Computed values

PBEsol predicts that tetragonal PdMg (#123) has a wavenumber of the lowest-lying optical phonon at the Brillouin zone centre (negative if imaginary) of 236.1 cm-1.
r2SCAN, of the electrons alone, at long wavelengths predicts that baddeleyite-type NbON (#14) has a refraction index of 3.067 and a birefringence Δn of 0.317.
r2SCAN predicts that a (0001) slab of Ru (~9 Å thick) has a density of states N(E) averaged over approximately EF ± 0.2 eV of 1.218 states/eV per atom.
r2SCAN+rVV10 predicts that tetragonal ordered Rb0.5Na0.5InTe2 (#125) has an E_form of -0.80 eV/atom.
r2SCAN+rVV10 gives CsScF4 (P4/mmm) a calculated bandgap of 6.60 eV.
When InAs (F-43m) is measured, the volume is 27.79 Å³/atom (diffraction). r2SCAN predicts that NaCl-type InAs has a mean atomic volume of 23.0 Å³ per atom.
HSEsol predicts that monoclinic K2SiO3 (#15) (in the K2CO3 lattice) has a calculated minimum direct band gap of 4.344 eV.
When HfB2 (P6/mmm) is measured, the bulk modulus is 210 GPa (298 K, derived from measured Young's and shear moduli; common value for TiB2, ZrB2 and HfB2). LDA predicts that hexagonal HfB2 has a K0 of 278 GPa.
r2SCAN gives tetragonal Ti2MoRu (#123) a wavenumber of the lowest-lying optical phonon at the Brillouin zone centre (negative if imaginary) of 147.7 cm-1.
HSE06 gives monoclinic LaLuO2F2 (#4) a calculated minimum direct energy gap of 6.41 eV, a crystallographic density Dx of 7.01 g/cc and an energy relative to the most stable decomposition products of 43 meV atom⁻¹.
As measured, W0.5Mo0.5SeS (alloy, P63/mmc) has an optical gap of 1.74 eV (nanostructure, UV-Vis absorbance). PBE0 predicts that trigonal ordered W0.5Mo0.5SeS (#156) ((4,4) superlattice) has a calculated bandgap of 1.79 eV.
r2SCAN+rVV10 gives monoclinic KLiCdO2 (#14) a net spin moment of 0.00 μB per atom.
HSE06 gives tetragonal RbBrF (#139) a calculated minimum direct energy gap of 3.64 eV.
HSE06 gives orthorhombic MoPO4 (#63) a mean atomic volume of 11.7 Å³ per atom.
r2SCAN gives orthorhombic K2O (#62) a calculated bandgap of 2.90 eV.
AM05 gives cassiterite (SnO2) (under +1.2% shear between [100] and [001]) a wavenumber of the lowest-lying optical phonon at the Brillouin zone centre (negative if imaginary) of 53.59 cm-1.
r2SCAN+rVV10 gives rhombohedral RbC3F (#166) a calculated minimum direct energy gap of 0.11 eV.
r2SCAN+rVV10 predicts that tetragonal KMnHCl2 (#123) has a mean atomic volume of 19.8 Å³ per atom.
r2SCAN+rVV10 gives trigonal PbBi2Po2 (#164) (remark: only rough, in a semimetal) an intermediate principal plasma energy normalized to the largest of 1.
VASP (HSE06 on PBE+U geometries) gives As in GaN a trap level above the valence band edge of 0.5868 eV, a hole capture barrier ΔEb of 0.0719 eV and a log10 of the capture coefficient for holes of -6.92 cm³/s.
DD-r2SCANH with spin-orbit coupling predicts that rhombohedral InSe has a lowest direct band-to-band transition energy minus band gap in DD-r2SCANH of 0.00 eV.
PBE predicts that triclinic NiFeS15 (#1) has a crystallographic density Dx of 1.91 g/cc, an energy relative to the most stable decomposition products of 86 meV atom⁻¹ and a cohesive energy per atom of 3.33 eV/atom.
r2SCAN+rVV10 gives hexagonal La2OsIrI (#187) a net spin moment of 0.00 μB per atom.
SCAN gives Au3Ga (Pm-3m) an E_form of -0.03 eV/atom.
r2SCAN gives trigonal Ta4W4Mo (#164) a crystallographic density Dx of 17.24 g/cc, an energy relative to the most stable decomposition products of -30 meV atom⁻¹, a cohesive energy per atom of 7.84 eV/atom and an electronic DOS g(EF) of 0.56 per eV per atom.
r2SCAN predicts that monoclinic KGeSiH (#12) has a net spin moment of 0.00 μB per atom.
vdW-DF2 predicts that fcc La (#225) has a density of states N(E) averaged over approximately EF ± 0.2 eV of 2.033 states/eV per atom and a ⟨vF⟩ of 3.455 10⁵ m/s.
HSE06 predicts that tetragonal Cs2ZrSCl4 (#123) has a calculated minimum direct energy gap of 3.29 eV.
In experiments on unstrained AlN (P63mc), the shear modulus is 126 GPa (ceramic, hot-pressed) and the C12 is 149 GPa. In experiments on unstrained AlN (hexagonal, P63mc), the Young's modulus is 350 GPa (ceramic) and the C11 is 390 GPa (single crystal, extracted by fitting measured SAW data, surface acoustic wave velocities). In experiments on unstrained AlN (wurtzite, P63mc), the C13 is 100 GPa (300 K). PBEsol gives 2H-AlN (-1% (0001) biaxial strain) a G_VRH of 120.3 GPa, a polycrystalline Young's modulus (Hill) of 304.0 GPa, a C11 of 397.7 GPa, a C12 of 151.8 GPa and a C13 of 111.2 GPa.
r2SCAN+U+rVV10 gives TiCl3 (Cmmm) a maximum atomic magnetic moment μ_max of 0.83 Bohr magnetons, a magnetization of 0.00 T and a ferromagnetic stabilization energy relative to the lowest competing magnetic order of -24 meV per magnetic atom.
isotropic Eliashberg theory in PBEsol predicts that tetragonal SrAg2Si2 (#139) has an isotropic Eliashberg Tc of 0.0 K.
HSE06 gives orthorhombic TlReO4 (#63) a calculated bandgap of 4.51 eV.